* Eu2UO5 (space group C2/c): r2SCAN meta-GGA energy above the hull (EAH) 1 meV per atom, cohesion energy 6.51 eV atom⁻¹, D(E_F) 1.07 per eV per atom, γ_bare 20.16 mJ/(mol K²), ρ_calc 8.31 g/cc, formation energy per atom including spin-orbit coupling -3.539 eV atom⁻¹
* Ca12Cu6In (space group Im-3): r2SCAN meta-GGA energy above the hull (EAH) 43 meV per atom, cohesion energy 2.78 eV atom⁻¹, D(E_F) 0.76 per eV per atom, γ_bare 34.2 mJ/(mol K²), ρ_calc 2.99 g/cc
* Sc5Te4 (space group I4/m): r2SCAN+rVV10 energy above the hull (EAH) 68 meV per atom, cohesion energy 4.61 eV atom⁻¹, D(E_F) 0.69 per eV per atom, γ_bare 14.58 mJ/(mol K²), ρ_calc 5.08 g/cc, formation energy per atom including spin-orbit coupling -1.149 eV atom⁻¹
* monoclinic Y2CaSrSe4 (space group P2/m, No. 10): r2SCAN+rVV10 energy above the hull (EAH) 28 meV per atom, cohesion energy 5.13 eV atom⁻¹, D(E_F) 0.37 per eV per atom, γ_bare 7.04 mJ/(mol K²), ρ_calc 5.06 g/cc
* orthorhombic SnZn2Mg2 (space group Cmmm, No. 65): r2SCAN meta-GGA energy above the hull (EAH) 104 meV per atom, cohesion energy 2.00 eV atom⁻¹, D(E_F) 0.32 per eV per atom, γ_bare 3.75 mJ/(mol K²), ρ_calc 5.12 g/cc, formation energy per atom including spin-orbit coupling -0.072 eV atom⁻¹
* tetragonal Ga3Au4AgLa2 (space group P-4m2, No. 115): r2SCAN meta-GGA energy above the hull (EAH) 44 meV per atom, cohesion energy 3.95 eV atom⁻¹, D(E_F) 0.50 per eV per atom, γ_bare 11.8 mJ/(mol K²), ρ_calc 10.77 g/cc, formation energy per atom including spin-orbit coupling -0.679 eV atom⁻¹
* tetragonal GaNi7As2 (space group I4/mmm, No. 139): r2SCAN meta-GGA energy above the hull (EAH) 23 meV per atom, cohesion energy 4.37 eV atom⁻¹, D(E_F) 0.35 per eV per atom, γ_bare 8.2 mJ/(mol K²), ρ_calc 8.50 g/cc
* Ba2PdGa10 (space group I4/mmm): r2SCAN meta-GGA energy above the hull (EAH) 2 meV per atom, cohesion energy 3.31 eV atom⁻¹, D(E_F) 0.30 per eV per atom, γ_bare 9.2 mJ/(mol K²), ρ_calc 6.56 g/cc
* tetragonal In6Pt4Ca (space group I-42m, No. 121): r2SCAN meta-GGA energy above the hull (EAH) 25 meV per atom, cohesion energy 4.24 eV atom⁻¹, D(E_F) 0.45 per eV per atom, γ_bare 11.7 mJ/(mol K²), ρ_calc 10.26 g/cc, formation energy per atom including spin-orbit coupling -0.662 eV atom⁻¹
* C14 Mn2Ta: r2SCAN meta-GGA energy above the hull (EAH) 0.0 meV per atom, cohesion energy 4.90 eV atom⁻¹, D(E_F) 0.78 per eV per atom, γ_bare 5.52 mJ/(mol K²), ρ_calc 11.3 g/cc, formation energy per atom including spin-orbit coupling -0.101 eV atom⁻¹ [measured: formation enthalpy -43 kJ/mol (by direct synthesis calorimetry)]
* trigonal Zr2InBa3O9 (space group P-3m1, No. 164): r2SCAN meta-GGA energy above the hull (EAH) 45 meV per atom, cohesion energy 6.10 eV atom⁻¹, D(E_F) 0.49 per eV per atom, γ_bare 17.1 mJ/(mol K²), ρ_calc 6.27 g/cc
* Co2Ni3Pt2 (space group C2/m): r2SCAN meta-GGA energy above the hull (EAH) 20 meV per atom, cohesion energy 5.06 eV atom⁻¹, D(E_F) 0.73 per eV per atom, γ_bare 12.11 mJ/(mol K²), ρ_calc 13.35 g/cc, formation energy per atom including spin-orbit coupling -0.088 eV atom⁻¹
* tetragonal Ga3Ta5 (space group I4/mcm, No. 140): r2SCAN meta-GGA energy above the hull (EAH) 18 meV per atom, cohesion energy 6.36 eV atom⁻¹, D(E_F) 0.52 per eV per atom, γ_bare 9.92 mJ/(mol K²), ρ_calc 13.9 g/cc, formation energy per atom including spin-orbit coupling -0.333 eV atom⁻¹ [measured: formation enthalpy -0.2933 eV/atom (powder, direct synthesis calorimetry at 1373 K)]
* tetragonal V6Zr2Sb9 (space group P4/nmm, No. 129): r2SCAN meta-GGA energy above the hull (EAH) 56 meV per atom, cohesion energy 4.01 eV atom⁻¹, D(E_F) 0.53 per eV per atom, γ_bare 21.4 mJ/(mol K²), ρ_calc 7.44 g/cc, formation energy per atom including spin-orbit coupling -0.346 eV atom⁻¹
* Au4GeBi5 (space group C2/m): r2SCAN+rVV10 energy above the hull (EAH) 107 meV per atom, cohesion energy 3.10 eV atom⁻¹, D(E_F) 0.44 per eV per atom, γ_bare 10.4 mJ/(mol K²), ρ_calc 12.42 g/cc, formation energy per atom including spin-orbit coupling 0.120 eV atom⁻¹
* monoclinic PdSr2Ge2 (space group C2/m, No. 12): r2SCAN meta-GGA energy above the hull (EAH) 34 meV per atom, cohesion energy 3.82 eV atom⁻¹, D(E_F) 0.51 per eV per atom, γ_bare 6.00 mJ/(mol K²), ρ_calc 5.47 g/cc
* cubic Sn23Fe6 (space group Fm-3m, No. 225): r2SCAN meta-GGA energy above the hull (EAH) 239 meV per atom, cohesion energy 3.31 eV atom⁻¹, D(E_F) 0.55 per eV per atom, γ_bare 37.7 mJ/(mol K²), ρ_calc 7.62 g/cc, formation energy per atom including spin-orbit coupling 0.243 eV atom⁻¹
* tetragonal Ir2VTa (space group P4/mmm, No. 123): r2SCAN meta-GGA energy above the hull (EAH) 36 meV per atom, cohesion energy 7.34 eV atom⁻¹, D(E_F) 0.49 per eV per atom, γ_bare 4.56 mJ/(mol K²), ρ_calc 17.33 g/cc, formation energy per atom including spin-orbit coupling -0.624 eV atom⁻¹
* orthorhombic Ga2Ir2Y3 (space group Pbcm, No. 57): r2SCAN meta-GGA energy above the hull (EAH) 0.0 meV per atom, cohesion energy 5.52 eV atom⁻¹, D(E_F) 0.53 per eV per atom, γ_bare 8.75 mJ/(mol K²), ρ_calc 8.92 g/cc, formation energy per atom including spin-orbit coupling -0.900 eV atom⁻¹
* orthorhombic Co3Ge4 (space group Pnma, No. 62): r2SCAN meta-GGA energy above the hull (EAH) 88 meV per atom, cohesion energy 4.24 eV atom⁻¹, D(E_F) 0.18 per eV per atom, γ_bare 3.01 mJ/(mol K²), ρ_calc 8.21 g/cc
* Sc4Ru2Cu (space group R-3m): r2SCAN meta-GGA energy above the hull (EAH) 88 meV per atom, cohesion energy 5.06 eV atom⁻¹, D(E_F) 0.68 per eV per atom, γ_bare 11.27 mJ/(mol K²), ρ_calc 5.75 g/cc
* Ca2Pt3 (space group Cmce): r2SCAN meta-GGA energy above the hull (EAH) 8 meV per atom, cohesion energy 5.24 eV atom⁻¹, D(E_F) 0.26 per eV per atom, γ_bare 3.10 mJ/(mol K²), ρ_calc 10.5 g/cc, formation energy per atom including spin-orbit coupling -0.963 eV atom⁻¹
* NbFe6Al5 (space group Immm): r2SCAN meta-GGA energy above the hull (EAH) 116 meV per atom, cohesion energy 4.54 eV atom⁻¹, D(E_F) 0.52 per eV per atom, γ_bare 14.6 mJ/(mol K²), ρ_calc 6.08 g/cc
* monoclinic Sn4BiS7 (space group Cm, No. 8): r2SCAN+rVV10 energy above the hull (EAH) 54 meV per atom, cohesion energy 3.62 eV atom⁻¹, D(E_F) 0.33 per eV per atom, γ_bare 9.2 mJ/(mol K²), ρ_calc 5.18 g/cc, formation energy per atom including spin-orbit coupling -0.424 eV atom⁻¹
* orthorhombic Pu2Tl2Cl7 (space group Cmmm, No. 65): r2SCAN+U energy above the hull (EAH) 36 meV per atom, D(E_F) 0.71 per eV per atom, γ_bare 18.4 mJ/(mol K²), ρ_calc 5.60 g/cc, Fermi-level density of states g(E_F) in the presence of SOC 0.81 per eV per atom
* orthorhombic RhHfGe2 (space group Pbam, No. 55): r2SCAN meta-GGA energy above the hull (EAH) 48 meV per atom, cohesion energy 5.54 eV atom⁻¹, D(E_F) 0.53 per eV per atom, γ_bare 4.96 mJ/(mol K²), ρ_calc 10.94 g/cc, formation energy per atom including spin-orbit coupling -0.650 eV atom⁻¹
* Mg16InAl12 (space group I-43m): r2SCAN meta-GGA energy above the hull (EAH) 29 meV per atom, cohesion energy 2.51 eV atom⁻¹, D(E_F) 0.31 per eV per atom, γ_bare 20.9 mJ/(mol K²), ρ_calc 2.38 g/cc
* tetragonal In2MgY (space group P4/mmm, No. 123): r2SCAN meta-GGA energy above the hull (EAH) 0.0 meV per atom, cohesion energy 3.17 eV atom⁻¹, D(E_F) 0.29 per eV per atom, γ_bare 2.76 mJ/(mol K²), ρ_calc 5.94 g/cc
* hexagonal Cu2Ir3Sr (space group P6/mmm, No. 191): r2SCAN meta-GGA energy above the hull (EAH) 64 meV per atom, cohesion energy 5.28 eV atom⁻¹, D(E_F) 0.67 per eV per atom, γ_bare 9.48 mJ/(mol K²), ρ_calc 13.07 g/cc, formation energy per atom including spin-orbit coupling -0.143 eV atom⁻¹
* antiperovskite Ti3InC (space group Pm-3m): r2SCAN meta-GGA energy above the hull (EAH) 0.0 meV per atom, cohesion energy 5.46 eV atom⁻¹, D(E_F) 0.63 per eV per atom, γ_bare 7.35 mJ/(mol K²), ρ_calc 5.93 g/cc
* orthorhombic NiTa2P (space group Amm2, No. 38): r2SCAN meta-GGA energy above the hull (EAH) 30 meV per atom, cohesion energy 6.72 eV atom⁻¹, D(E_F) 0.39 per eV per atom, γ_bare 3.68 mJ/(mol K²), ρ_calc 13.16 g/cc, formation energy per atom including spin-orbit coupling -0.729 eV atom⁻¹
* LiNpCu2P2 (space group P-3m1): r2SCAN meta-GGA energy above the hull (EAH) 0.0 meV per atom, cohesion energy 4.25 eV atom⁻¹, D(E_F) 0.10 per eV per atom, γ_bare 1.38 mJ/(mol K²), ρ_calc 7.85 g/cc, formation energy per atom including spin-orbit coupling -0.805 eV atom⁻¹